Simulation summary

Sn4Ge3Si3 (Imm2) (-4.5% biaxial strain in the (001) plane) was studied in r2SCAN, where its cell volume per atom equals 25.1 Å^3/atom.

Within HSE06, YGaAlN3 (P63mc) (on the lattice of ScGaAlN3) is found to have a calculated E_g^dir of 3.829 eV.

ScIn5Al6O18 (Cm, no. 8) was studied in r2SCAN, where its shear modulus μ equals 74 GPa and its Young's modulus E equals 194 GPa.

Within r²SCAN+rVV10 shifted to the HSE06 gap, PaTl3Po4 (Cmmm, no. 65) is found to have an a-axis refractive index at 589 nm of 3.67, a n_b(589 nm) of 3.78 and a c-axis refractive index at 589 nm of 3.59.

AgPdRhO4 (Imma) (at 600 K) was studied in r2SCAN, where its κ_L along a in a single 100 nm grain equals 3.0 W m⁻¹ K⁻¹, its phonon thermal conductivity in the b direction inside one 100 nm grain equals 2.7 W m⁻¹ K⁻¹ and its lattice thermal conductivity along the c axis within a single 100 nm grain equals 2.9 W m⁻¹ K⁻¹.

SrNiPuO6 (C2/c, no. 15) was studied in r²SCAN+U, where its average electron effective mass equals 23.00 m_e.

Within r2SCAN, half-Heusler TiCoAs (F-43m, no. 216) is found to have an optical dielectric constant of 17.7, an ionic permittivity of 10.5, a refractive index of 4.20, a birefringence magnitude of 0.000, a reflectivity below the band gap of 0.379 and an α_e of 8.72 Å³ per formula unit.

Cs4NiAs2 (R-3m, no. 166) was studied in r2SCAN, where its maximum on-site magnetic moment equals 1.09 Bohr magnetons, its saturation magnetization equals 0.00 T and its magnetic energy difference ΔE = E_other − E_FM (lowest-energy other order) equals -6 meV per magnetic atom.

Cu2MgIn2S5 (Cm) was studied in r2SCAN (remark: signs depend on the cell's orientation), where its piezoelectric polarisation per unit strain, e31 equals 0.18 C/m2, its piezoelectric polarisation per unit strain, e32 equals -0.20 C/m2, its piezoelectric polarisation per unit strain, e33 equals 0.01 C/m2 and its piezoelectric polarisation per unit strain, e35 equals 0.06 C/m2.

Within r²SCAN+SOC, a neutral Zn vacancy (V_Zn) in Tl2ZnSiTe4 (I-42m, no. 121) (32-atom simulation cell, with respect to the elemental phases) is found to have a formation energy of 2.32 eV.

CaLa2Ga3 (P4/mmm, no. 123) was studied in sX-LDA, where its mean density of states in a window of roughly ±0.2 eV centred on E_F equals 0.693 states/eV per atom.

Ga2Al4P3As3 (P3m1) was studied in r2SCAN, where its transverse sound velocity v_t of the polycrystalline aggregate equals 3.659 km/s and its Debye temperature from elastic constants equals 434.4 K.

TiPt14Cu (P4/mmm, no. 123) was studied in r2SCAN, where its imaginary part of the interband dielectric function at 3 eV equals 13 and its imaginary part of the interband dielectric function at 5 eV equals 5.5.

La2Ir3ZnSb4 (P-4m2) was studied in r2SCAN, where its n(Zn 3d) per atom summed over filled states equals 10, its barycentre of the filled part of the Zn 3d band referenced to the Fermi energy equals -7.98 eV, its n(Sb 5s) per atom summed over filled states equals 1.5, its barycentre of the filled part of the Sb 5s band referenced to the Fermi energy equals -10.37 eV, its n(Sb 5p) per atom summed over filled states equals 3.4 and its barycentre of the filled part of the Sb 5p band referenced to the Fermi energy equals -4.13 eV.

Within r²SCAN and r²SCAN+rVV10, IrTe6Br3 (R-3c, no. 167) is found to have a highest polar LO phonon frequency of 185 cm^-1.

Within r²SCAN shifted to the HSE06 gap, SrPuRuO6 (P-31c, no. 163) is found to have an index of refraction at 589 nm for light polarized perpendicular to the c-axis of 2.67 and a c-axis refractive index at 589 nm of 2.15.

pyrochlore Y2Ge2O7 (evaluated at temperature T = 300 K) was studied in r2SCAN, where its lattice component of thermal conductivity (κ_l) equals 7.7 W m⁻¹ K⁻¹, its isotopically pure lattice thermal conductivity equals 7.7 W m⁻¹ K⁻¹, its lattice thermal conductivity at a crystallite size of 100 nm equals 4.5 W m⁻¹ K⁻¹, its thermal diffusivity due to phonons equals 2.8 mm²/s, its isochoric heat capacity Cv equals 2.77 MJ/(m³ K) and its anharmonic linewidth/frequency (heat-capacity-weighted, %) equals 2.3.

Experimentally, BiSCl (Pnma) has a formation enthalpy of -207.5 kJ/mol, or -0.7169 eV/atom (powder, 298 K, decomposition pressure measurements). demicheleite-(Cl) (BiSCl) was studied in r2SCAN, where its E_form equals -0.78 eV atom⁻¹.

Within PBEsol+DMFT, the (001) surface of CrSbSe (P213) (6.3 Å film) is found to have a maximum long-time d-shell magnetic moment in the paramagnetic phase of 3.650 Bohr magnetons and a largest instantaneous d-shell magnetic moment of 3.848 Bohr magnetons.

Within r2SCAN, Y2Fe2Ge2C (C2/m, no. 12) (remark: metallic, and in good metals electrons carry most of the heat) is found to have a B/G ratio of 1.80, a P-wave velocity V_P of 5.33 km/s, a transverse speed of sound of 3.01 km/s, an average sound velocity of 3.35 km/s, a Θ_D of 391 K and a minimum lattice thermal conductivity of 0.97 W m⁻¹ K⁻¹.

Y2Pt3Ga5 (Cmc2_1, no. 36) was studied in r2SCAN, where its n(Ga 4p) per atom summed over filled states equals 2.1 and its barycentre of the filled part of the Ga 4p band referenced to the Fermi energy equals -3.44 eV.

BaHfAs2O8 (P-3m1, no. 164) was studied in MACE-MPA-0+D3(BJ) (machine-learned potential), where its lowest q = 0 optical phonon frequency ν_opt (minus sign if imaginary) equals -68.84 cm^-1.

Within r²SCAN with HSE06's shift, Te-Ge-Se glass (34 at.% Ge and 27 at.% Se, balance Te) (remark: a learned potential made the glass) is found to have a RI at 1550 nm of 3.662.

Bi2Cu2O2SeS (P4mm, no. 99) was studied in r²SCAN + SOC (remark: The undoped crystal's own electrons and holes change the coefficient by 10 μV/K or more up to 10¹⁸ per cm³ at 300 K, up to 10¹⁹ at 600 K and up to 10²⁰ at 900 K, and the second set's often at heavier doping and lower temperature too. Those values, of which some even have their sign reversed, hang on the gap, and on giving electrons and holes the same relaxation time. r2SCAN usually makes a gap too narrow. HSE06 gives these bands a gap of 0.82 eV), where its thermoelectric power of the undoped crystal at room temperature with density-of-states scattering equals -503 μV K⁻¹, its thermoelectric power of the undoped crystal at 600 K with density-of-states scattering equals -238 μV K⁻¹ and its thermoelectric power of the undoped crystal at 900 K with density-of-states scattering equals -166 μV K⁻¹.

Within r2SCAN, Sr2LaSbO6 (P21/c) (at 300 K) is found to have a κ_lat (a axis) of 2.2 W m⁻¹ K⁻¹, a LTC along the b-axis of 2.2 W m⁻¹ K⁻¹ and a κ_ph ∥ c of 2.2 W m⁻¹ K⁻¹.

Y6AlS3 (P21/m) was studied in r²SCAN+rVV10, where its RMS Fermi velocity equals 2.17 ×10⁵ m/s and its plasma frequency along the direction where it is highest equals 2.20 eV.

Within r2SCAN, Ce2OS2 (P21/c) is found to have a maximum on-site magnetic moment of 0.93 Bohr magnetons, a saturation magnetization of 0.21 T and a magnetic energy difference ΔE = E_other − E_FM (lowest-energy other order) of 1 meV per magnetic atom.

tetragonal zinc tin arsenide (100) on monoclinic gallium oxide (100), fit 2 was studied in r²SCAN+rVV10, where its work of separation equals 0.575 J/m2, its minimum atom–atom distance between film and substrate equals 2.10 Å and its dipole potential step across the interface equals -0.364 eV.

Within r2SCAN, Na4VO4(OH) (Pnma, no. 62) is found to have a n(V 3d) per atom summed over filled states of 3.0, a barycentre of the filled part of the V 3d band referenced to the valence band edge E_v of -2.62 eV, a n(O 2p) per atom summed over filled states of 5.0, a barycentre of the filled part of the O 2p band referenced to the valence band edge E_v of -1.40 eV, a n(H 1s) per atom summed over filled states of 0.3 and a barycentre of the filled part of the H 1s band referenced to the valence band edge E_v of -4.26 eV.

Within r2SCAN, Yb5Pt2 (C2/c, no. 15) is found to have an E_form of -0.89 eV atom⁻¹.

Within r2SCAN, SrCrCoPdP3 (Pc) is found to have an E_form of -0.72 eV atom⁻¹.

DyPd2Ga (Pnma, no. 62) was studied in r2SCAN, where its ε_1 at 633 nm equals -2.6 and its imaginary dielectric function ε_2(633 nm) equals 20.